{"formula": "orthorhombic SrNdCuS3", "sg": "#62", "xc": "r²SCAN", "remark": "4f levels left out", "ΔE_hull [meV per atom]": 0.0, "density ρ [g cm⁻³]": 4.71}
{"formula": "monoclinic YSiGe", "sg": "#13", "case": "m/n superlattice, m = 2, n = 2", "xc": "HSE06", "ΔHf [eV per atom]": -0.6}
{"formula": "tetragonal Cu2CdGeSe4(001)/tetragonal InPS4(100) junction", "xc": "r²SCAN+rVV10", "separation work [J/m²]": 0.23, "shortest nearest-neighbour distance across the interface [Å]": 2.24, "interface dipole Δ [eV]": 0.36}
{"formula": "orthorhombic YAsTe", "sg": "#62", "case": "Sb_Te center, 1-in-8 replacement", "xc": "HSE06", "calculated energy of the lowest unoccupied state relative to the highest occupied state [eV]": 0.000}
{"formula": "monoclinic Mg2PbZnTe4", "sg": "#6", "case": "uniaxial [100] strain of +0.5%", "xc": "TPSSh", "calculated minimum direct band gap [eV]": 2.064, "median energy of optical transitions [eV]": 4.674}
{"formula": "tetragonal Ni4Rh4Cu", "sg": "#139", "xc": "r²SCAN", "per-atom electron population of the occupied Ni(3d) states": 8.7, "occupied Ni 3d band center relative to the Fermi level [eV]": -2.17, "per-atom electron population of the occupied Rh(4d) states": 8.3, "occupied Rh 4d band center relative to the Fermi level [eV]": -3.06, "per-atom electron population of the occupied Cu(3d) states": 9.7, "occupied Cu 3d band center relative to the Fermi level [eV]": -2.90}
{"formula": "monoclinic Ba2AgZn6Al", "sg": "#12", "xc": "r²SCAN", "C11 [GPa]": 84.5, "C12 [GPa]": 36.1, "C13 [GPa]": 27.2, "C22 [GPa]": 54.6, "C23 [GPa]": 46.0, "C33 [GPa]": 82.5}
{"formula": "orthorhombic InGa4P2As3", "sg": "#44", "case": "-4.5% biaxial (001) strain at constant perpendicular cell length", "xc": "PET-OMAD-S (machine-learned potential)", "E_strain [meV per atom]": 48.07, "⟨σ∥⟩ (tension positive) [GPa]": -8.382}
{"formula": "La11In6Si4", "sg": "I4/mmm", "xc": "r²SCAN", "g(EF) [per eV per atom]": 0.66}
{"formula": "tetragonal Cu3SbTe4", "sg": "#121", "xc": "r²SCAN+D3(BJ)", "density of states within about 0.2 eV of the Fermi energy [states/eV per atom]": 0.280}
{"formula": "MoCr7", "sg": "I4/mmm", "case": "+2% biaxial strain in the (001) plane", "xc": "MACE-MPA-0 (machine-learned potential)", "remark": "without LO-TO splitting", "highest Γ-point phonon frequency [cm-1]": 303}
{"formula": "tetragonal AgIn2AsS2", "sg": "#119", "xc": "r²SCAN+rVV10", "phonon contribution to the Helmholtz free energy (T = 50 K) [meV per atom]": 29, "phonon contribution to the Helmholtz free energy (T = 100 K) [meV per atom]": 22, "phonon contribution to the Helmholtz free energy (T = 200 K) [meV per atom]": -2, "phonon contribution to the Helmholtz free energy (T = 298 K) [meV per atom]": -36, "phonon contribution to the Helmholtz free energy (T = 600 K) [meV per atom]": -185, "phonon contribution to the Helmholtz free energy (T = 1000 K) [meV per atom]": -442}
{"formula": "rhombohedral Y8Ge3PTe4", "sg": "#166", "xc": "r²SCAN+rVV10", "occupied P 3p band center relative to the Fermi level [eV]": -3.07, "per-atom electron population of the occupied Te(5s) states": 1.6, "occupied Te 5s band center relative to the Fermi level [eV]": -12.13, "per-atom electron population of the occupied Te(5p) states": 4.6, "occupied Te 5p band center relative to the Fermi level [eV]": -3.77}
{"formula": "rhombohedral TiRhCoGe", "sg": "#160", "case": "-0.8% (0001) biaxial strain", "xc": "PBEsol+DMFT", "maximum PM-phase persistent d-shell moment [μB]": 0.933, "largest instantaneous d-shell moment m_inst [μB]": 1.550, "mass enhancement factor": 2.530}
{"formula": "tetragonal Hf5CuZn4 (101) surface", "sg": "#123", "case": "slab thickness = 9.5 Å", "xc": "r²SCAN+SOC", "density of states within about 0.2 eV of the Fermi energy [states/eV per atom]": 0.880}
{"formula": "ScSbTi4O11", "sg": "Cm", "xc": "SevenNet-0+D3(BJ) (machine-learned potential)", "remark": "doubtful: the cell and its end members may not have kept one structure", "alloy formation enthalpy from the C2/m parent compounds Sc2Ti4O11 and Sb2Ti4O11 [meV per atom]": 10.03}
{"formula": "rhombohedral Sr3AgBiO6", "sg": "#167", "xc": "r²SCAN", "rigidity modulus [GPa]": 41.1, "Young modulus [GPa]": 107, "transverse contraction ratio": 0.30, "density ρ [g cm⁻³]": 6.57, "modulus of hydrostatic compression [GPa]": 90.5, "AU": 0.35}
{"formula": "wurtzite gallium phosphide", "case": "absolute temperature 600 K", "xc": "r²SCAN", "κL,a [W/m-K]": 44, "κL,b [W/m-K]": 44, "c-axis lattice thermal conductivity [W/m-K]": 42}
{"formula": "rhombohedral LaAuAl4Ge2", "sg": "#166", "xc": "r²SCAN", "PDOS(EF) of lanthanum 5d orbitals per eV per atom of La": 0.54, "PDOS(EF) of lanthanum 4f orbitals per eV per atom of La": 0.063, "PDOS(EF) of gold 5d orbitals per eV per atom of Au": 0.024, "PDOS(EF) of aluminum 3p orbitals per eV per atom of Al": 0.11, "PDOS(EF) of germanium 4s orbitals per eV per atom of Ge": 0.011, "PDOS(EF) of germanium 4p orbitals per eV per atom of Ge": 0.13}
{"formula": "orthorhombic Ag2BaSnSe4(100)/cubic ZnS(110) junction", "xc": "r²SCAN+rVV10", "separation work [J/m²]": 0.359, "shortest nearest-neighbour distance across the interface [Å]": 2.42, "interface dipole Δ [eV]": -0.0691}
{"formula": "monoclinic CuTcBr6", "sg": "#12", "xc": "r²SCAN+rVV10", "nearest-neighbour Cu–Br distance [Å]": 2.44, "nearest-neighbour Tc–Br distance [Å]": 2.47}
{"formula": "monoclinic NiVO4", "sg": "#13", "case": "6 GPa", "xc": "r²SCAN", "maximum distance from O to its first-shell neighbors [Å]": 1.995, "ΔV/V [%]": -2.661}
{"formula": "rhombohedral Sc5Zr4TiCo5Ni5As10", "sg": "#160", "xc": "r²SCAN", "ΔHf [eV per atom]": -1.0}
{"formula": "baddeleyite-type TiO2", "sg": "P21/c", "case": "+1% uniaxial strain along [010]", "xc": "PET-OMat-S (machine-learned potential)", "volume per atom [Å³/atom]": 10, "experimental value": "unstrained TiO2 (P21/c): volume = 8.68 Å³/atom (diffraction)"}
{"formula": "monoclinic NaSbI4", "sg": "#13", "xc": "r²SCAN+rVV10", "calculated electronic band gap [eV]": 2.3}
{"formula": "trigonal Cs3KOs2O8", "sg": "#164", "xc": "r²SCAN", "ΔHf [eV per atom]": -1.5}
{"formula": "NiTe2O5", "sg": "Pnma", "xc": "r²SCAN+U", "antiferromagnetic ordering temperature [K]": 18, "mean-field ordering temperature [K]": 25, "Weiss constant θ [K]": -9.0, "spin wave (SW) bandwidth WSW [meV]": 9.1, "fastest spin-wave speed [km s⁻¹]": 2.4, "experimental value": "Néel temperature = 30 K"}
{"formula": "InGaAs2", "sg": "I-42d", "case": "Ni on Ga's site", "xc": "r²SCAN+rVV10 with HSE06 band edges", "(0/−1) level relative to the valence band maximum [eV]": 0.43, "(0/−1) level's depth below the conduction band minimum [eV]": 0.43}
{"formula": "hexagonal phosphorus trifluoride", "sg": "#173", "case": "4 GPa", "xc": "r²SCAN+D3(BJ)", "calculated electronic band gap [eV]": 6.3}
{"formula": "orthorhombic KLiMoO4·H2O", "sg": "#61", "xc": "r²SCAN shifted to the HSE06 gap", "E_onset (direct absorption, α = 1/μm) [eV]": 6.13, "calculated offset of the absorption onset above the band gap [eV]": 0.05, "E_onset (direct absorption, α = 10/μm) [eV]": 6.19, "direct absorption coefficient at 589 nm [per μm]": 0.00, "photovoltaic efficiency limit of a 0.5 μm film from direct optical transitions [%]": 0.0}
{"formula": "CuGa2O4", "sg": "P4122", "xc": "r²SCAN+U", "average atomic basin volume of copper from Bader analysis [Å3]": 8.5, "average atomic basin volume of gallium from Bader analysis [Å3]": 7.8, "average atomic basin volume of oxygen from Bader analysis [Å3]": 11.8}
{"formula": "matlockite-type strontium chlorofluoride", "sg": "#129", "case": "H_i center, growth conditions giving the lowest defect formation energy", "xc": "r²SCAN with HSE06 band edges", "remark": "further charges may be stable", "formation energy at the VBM for charge state +1 [eV]": -1.17, "formation energy at the VBM for charge state 0 [eV]": 3.33, "formation energy at the VBM for charge state -1 [eV]": 7.85}